formula, source, cell volume V [Å³]
"AuGa2 (Fm-3m, 12 atoms per cell, 4.2 K)", measured, 222
"PbF2 (fluorite or antifluorite type, Fm-3m, Z = 4)", measured, 211.1
"Sr3Al2Cl2O5 (P212121, Z = 4, diffraction)", measured, 836.4
"Li15Si4 (I-43d, 76 atoms per cell, 298 K, diffraction)", measured, 1221
"LaCuSeO (P4/nmm, Z = 2)", measured, 145.7
"FeCo2Ge (Fm-3m, 16 atoms per cell, polycrystal, XRD)", measured, 190.2
"KErS2 (R-3m, hexagonal axes, 12 atoms per cell, 296 K, diffraction)", measured, 302
"K3Ta2Ag3S8 (C2/c, Z = 4, diffraction)", measured, 1624